DFT results

RbSrZnBr5 (rubidium strontium zinc bromide) [No. 15] / HSE06 / computed direct band gap 5.08 eV / computed band gap including spin-orbit coupling 4.95 eV / computed SOC-corrected minimum direct gap 4.95 eV
InGeIrO6 [P-31c], at 600 K / r2SCAN / cubic anharmonic force as a percentage of the harmonic force at classical thermal displacements 18 / four-phonon share of heat-carrying phonon scattering in per cent 6 / coherences' conductivity κC as a percentage of total lattice thermal conductivity 8
PdZn intermetallic [No. 59] / HSE06 / volume per atom 14.7 A^3/atom; vs observed: PdZn (P4/mmm): volume 14.06 Å³/atom (diffraction)
Sr2Ir5B4 (strontium iridium boride) [No. 69] / r2SCAN (remark: metallic, and in good metals electrons carry most of the heat) / bulk-to-shear modulus ratio 1.79 / longitudinal wave velocity 5.23 km/s / shear sound velocity 2.96 km/s / mean sound velocity vm 3.29 km/s / Debye temperature θD 402 K / lower limit of lattice thermal conductivity 1.0 W/mK
La9Ru4In5 intermetallic [No. 139] / r2SCAN / average interband dielectric loss factor ε″ over the 800–2500 nm band 29
amorphous Si79B12Ba9 oxynitride with 19% N / r²SCAN with HSE06's shift (remark: a learned potential made the glass) / computed band gap energy by the Tauc method 5.690 eV / real part of the refractive index at 633 nm 1.599
MgInAlS4 (magnesium indium aluminum sulfide) [No. 82], p-type conduction / HSE06 + spin-orbit coupling / largest ratio of power factor to scattering time at 300 K 24 ×10¹⁰ W/(m K² s) / largest ratio of power factor to scattering time at 600 K 33 ×10¹⁰ W/(m K² s) / largest ratio of power factor to scattering time at 900 K 35 ×10¹⁰ W/(m K² s)
Nb2NiB3 (niobium nickel boride) [No. 69] / r2SCAN / worst-axis resistivity scaling figure of merit ρ0 × λ 28.4 ×10⁻¹⁶ Ω m²
LaCuOSe [P4/nmm], O vacancy / r²SCAN with HSE06 band edges (remark: further charges may be stable) / zero-phonon energy for electron capture at a centre of charge +2 1.78 eV / reorganization energy for electron capture by the q = +2 defect 0.46 eV / avg. phonon energy (e⁻ capture at q = +2) 34 meV / lower bound on the HR factor for electron capture at charge +2 13.7 / classical barrier height Eb for radiationless electron capture at defect charge +2 0.93 eV / free-to-bound emission peak (radiative electron capture, initial q = +2) 1.31 eV
ordered Cd0.875Zn0.125Te [No. 216] / r²SCAN+rVV10 / mean coefficient of linear thermal expansion at 100 K 2.9 10⁻⁶/K / mean coefficient of linear thermal expansion at 200 K 4.9 10⁻⁶/K / mean coefficient of linear thermal expansion at 300 K 5.3 10⁻⁶/K / mean coefficient of linear thermal expansion at 400 K 5.5 10⁻⁶/K / mean coefficient of linear thermal expansion at 500 K 5.6 10⁻⁶/K / mean coefficient of linear thermal expansion at 700 K 5.6 10⁻⁶/K
In4Ni4BiSb3 (indium nickel bismuth antimonide) [No. 215] / r2SCAN / wavenumber of the lowest-lying optical phonon at the Brillouin zone centre (negative if imaginary) 58.80 1/cm
MgSiF6 (magnesium silicofluoride) [No. 148], electrons as charge carriers / r²SCAN + spin-orbit coupling / Seebeck coefficient α for a doping density of 1e+18/cm³ at 600 K -510 μV/K / Seebeck coefficient α for a doping density of 1e+19/cm³ at 600 K -314 μV/K / Seebeck coefficient α for a doping density of 1e+20/cm³ at 600 K -136 μV/K
Th2ZrN4 [Pbam] / r2SCAN / formation enthalpy -1.78 eV atom⁻¹
TiWO4 (titanium tungsten oxide) [No. 10] / r²SCAN+U (remark: One compound that might be among its lowest competing phases, W8O21 (from the Materials Project, space group Pbam, with 116 atoms in its primitive cell), went uncalculated, so the energy above the hull may be too low) / energy above hull (E_hull) 13 meV per atom
Ca3Al3N5 (calcium aluminum nitride) [No. 2] / HSE06 / computed bandgap energy 3.85 eV
ordered Mn2Ga0.5Al2.5 [No. 12] / r2SCAN / Js 0.89 T / DOS spin polarization at EF -18 %
BaP (barium phosphide) [No. 12] / r²SCAN+rVV10 / band gap pressure coefficient -48.6 meV/GPa / computed band gap volume deformation potential 1.91 eV / computed derivative of the smallest direct gap with respect to ln V 1.91 eV / bulk modulus 39.3 GPa
Ag2HgSiSe2Te2 [Pm], -3.6% uniaxial strain along [001] / r2SCAN / volume per atom 28.2 A^3/atom
Ti5ZnAl4 intermetallic [No. 123] / r2SCAN / elastic stiffness constant C11 223 GPa / elastic stiffness constant C12 49.8 GPa / elastic stiffness constant C13 85.3 GPa / elastic stiffness constant C33 185 GPa / elastic stiffness constant C44 119 GPa / elastic stiffness constant C66 44.5 GPa
SrAg2GaSn [I4mm] / r2SCAN / Sr 4d partial density of states at the Fermi level per eV per Sr atom 0.48 / Ag 4d partial density of states at the Fermi level per eV per Ag atom 0.072 / Ga 4s partial density of states at the Fermi level per eV per Ga atom 0.057 / Ga 4p partial density of states at the Fermi level per eV per Ga atom 0.56 / Sn 5s partial density of states at the Fermi level per eV per Sn atom 0.045 / Sn 5p partial density of states at the Fermi level per eV per Sn atom 0.58
Zr6TeSSe10 [No. 1] / r²SCAN+rVV10 / volume per atom 26.1 A^3/atom
ordered In0.5Al0.5Sb0.25As0.75 [No. 8] / LDA / wavenumber of the lowest-lying optical phonon at the Brillouin zone centre (negative if imaginary) 44.16 1/cm
C10H12AgF3N2O2 [No. 2] / r²SCAN+rVV10 / m*_DOS,h 5.3 m0 / hole effective density of states (Nv) at 300 K 3.1e+20 cm⁻³ / energy spacing of the two uppermost valence bands 0.22 eV
Eu6Mg7H26 (europium magnesium hydride) [No. 12] / r²SCAN shifted to the HSE06 gap / refractive index at 589 nm at 10° to the c axis 2.48 / RI at 589 nm (along b) 2.52 / index of refraction at 28° to the a-axis for a wavelength of 589 nm 2.54
BiNbO4 (bismuth niobate) [No. 60], at the lattice parameters of BiVO4 / RS-DDH+SOC / computed bandgap energy 3.36 eV; vs observed: unstrained BiNbO4 (phase not stated): band gap 3.5 eV
La6Ti3S14 (lanthanum titanium sulfide) [No. 143] / r2SCAN / electron effective mass m* 9.30 m0
Pd3In2Se2 (palladium indium selenide) [No. 166] / r2SCAN / NN Pd–Se separation 2.45 angstrom / NN Pd–In separation 2.89 angstrom
La2RuIr3Ge4 (lanthanum ruthenium iridium germanide) [No. 115] / r2SCAN / La-site Vzz 2.24 ×10²¹ V/m² / La-site field-gradient asymmetry parameter 0.50 / unsigned quadrupole coupling constant (QCC) of La 11.2 MHz / highest ν_NQR(La) 2.33 MHz / Ru-site field-gradient asymmetry parameter 0.00
γ-Ge3N4 [Fd-3m], +2% uniaxial strain along [001], other dimensions held / HSE06 / wavenumber of the lowest-lying optical phonon at the Brillouin zone centre (negative if imaginary) 148.8 1/cm
CaTe3O8 [C2/c], Te vacancy, site 8f at 0.22 0.09 0.86 / r²SCAN with HSE06 band edges (remark: further charges may be stable) / zero-phonon energy for electron capture at a centre of charge -3 1.87 eV / reorganization energy for electron capture by the q = -3 defect 0.88 eV / avg. phonon energy (e⁻ capture at q = -3) 55 meV / lower bound on the HR factor for electron capture at charge -3 16.0 / classical barrier height Eb for radiationless electron capture at defect charge -3 0.28 eV / free-to-bound emission peak (radiative electron capture, initial q = -3) 1.00 eV
InAlWO6 (indium aluminum tungsten oxide) [No. 163] / HSE06 / high-frequency dielectric constant ε∞ 4.33 / n 2.08 / optical birefringence 0.105 / normal-incidence reflectivity from ε∞ 0.123 / high-frequency polarizability α∞ 12.4 Å³ per formula unit
cubic dysprosium(III) oxide, O vacancy / DD-RSH-CAM (remark: 4f levels left out) / (+1/+2) CTL above the VBM 4.14 eV / (+1/+2) CTL below the CBM 2.77 eV / (0/+1) CTL above the VBM 5.25 eV / (0/+1) CTL below the CBM 1.66 eV / (-1/0) CTL above the VBM 6.38 eV / (-1/0) CTL below the CBM 0.53 eV